compound	space group	system	method	remark	result	experiment
Ba₄NiTaO₈	Cmmm	-	HSE06 hybrid DFT	-	calculated bandgap 1.7 eV	-
K2S	Fm-3m	-	GW (G0W0@r2SCAN)	-	calculated bandgap 4.4 eV	-
ordered Hf₀.₅Zr₀.₅O₂	Cmmm	(100) surface, outermost layer O, subsurface HfZrO₂, from the bulk band edges	HSE06 hybrid DFT	-	surface ionization potential 8.5 eV	-
Cd2UO5	C2/c	-	r2SCAN meta-GGA	-	G-modulus 26 GPa; modulus of elasticity 71 GPa	-
Ba₉Sn₃N₂	P-3m1	119Sn Mössbauer spectrum	r2SCAN meta-GGA	-	average Mössbauer isomer shift (IS) referenced to CaSnO₃ or SnO₂ 1.88 mm/s	-
BaYFeNiO₅	P4mm	-	DFT (PBEsol)	doubtful	R at 589 nm 34.30 %; RI at 589 nm 1.579; imaginary part of the refractive index at 589 nm 1.721; RI at 193 nm 2.174; imaginary part of the refractive index at 193 nm 0.739	-
Ti3Co4Ge2Si2	Immm	-	r2SCAN meta-GGA	-	cell volume per atom 13 A^3/atom	-
C40 TaSi2	P6222	-	PBEsol+SOC	-	Tc assuming an effective Coulomb repulsion μ* of 0.10 1.0 K; Tc assuming an effective Coulomb repulsion μ* of 0.16 0.14 K	-
ZnMoO4	P2/c	-	DD-r2SCANH with spin-orbit coupling	-	calculated bandgap 4.0 eV	band gap = 3.17 eV (powder, diffuse reflectance)
LaTiNi₂Ge₂	P-3m1	-	LAK	-	near-Fermi-level density of states (DOS, window half-width ≈ 0.2 eV) 0.606 states/eV per atom	-
Tm₃Rh₂Ge₂	Pbcm	-	r2SCAN meta-GGA	-	G-modulus 38 GPa; modulus of elasticity 103 GPa	-
In₅Sn	C2/m	-	r2SCAN meta-GGA	-	EFG tensor eigenvalue Vzz for Sn -9.04 ×10²¹ V/m²; EFG asymmetry parameter η at the Sn site 0.43	-
K₆VP₄	P6₃mc	-	HSE06 hybrid DFT	-	calculated band gap in one spin channel 1.70 eV	-
a-Y₀.₅₄Hf₀.₃₄Ti₀.₁₂O₁.₇₃	-	-	r2SCAN+rVV10	a learned potential made the glass	harmonic specific heat at 500 K 0.434 J g⁻¹ K⁻¹; harmonic specific heat at 600 K 0.447 J g⁻¹ K⁻¹	-
Ca₂Pd₂Zn	Immm	-	DFT (PBEsol)	-	θD^el 277.0 K	-
VRuAs	Pnma	-	r2SCAN meta-GGA	-	net magnetization 0.0 Bohr magnetons per atom	-
CdFe2PaO6	P1	-	r2SCAN+U	-	distance to the convex hull 83 meV atom⁻¹; theoretical density 7.38 g/cm3; ΔEf with SOC -2.328 eV atom⁻¹	-
fct CoPt	-	-	DFT (PBEsol)	-	net magnetization 1.1 Bohr magnetons per atom	net moment = 1.2 μB/atom
K₃Na₂ReO₆	C2/m	-	r2SCAN meta-GGA	-	mean Bader effective charge QB of K 0.83 e; mean Bader effective charge QB of Na 0.88 e; mean Bader effective charge QB of Re 3.09 e; mean Bader effective charge QB of O -1.22 e	-
Sr3Co2O4Cl2	I4/mmm	-	r2SCAN+U shifted to the HSE06 gap	-	refractive index extrapolated to infinite wavelength 1.96; high-frequency dielectric constant 3.84; RI at 589 nm 2.02; Δn(λ → ∞) 0.031; 589 nm birefringence 0.040; reciprocal dispersive power 21	-
Cu₂CdGeSeS₃	Cm	-	TASK	-	calculated difference between the minimum direct gap and the fundamental gap with the TASK functional 0.00 eV	-
Sr₃Ni₃Ga₈	Immm	-	r2SCAN meta-GGA	-	resistivity × MFP, worst axis 33.5 ×10⁻¹⁶ Ω m²	-
SbTeSe	C2/m	-	r2SCAN+rVV10	-	G-modulus 13 GPa; modulus of elasticity 34 GPa	-
Sc₂Te₃	P-31c	-	r2SCAN+SOC	The undoped crystal's own electrons and holes change the coefficient by 10 μV/K or more up to 10¹⁸ per cm³ at 300 K, up to 10¹⁹ at 600 K and up to 10²⁰ at 900 K, and the second set's often at heavier doping and lower temperature too. Those values hang on the gap, and on giving electrons and holes the same relaxation time. r2SCAN usually makes a gap too narrow. HSE06 gives these bands a gap of 0.54 eV	S_undoped(300 K) 209 uV/K; S_undoped(600 K) 135 uV/K; S_undoped(900 K) 115 uV/K	-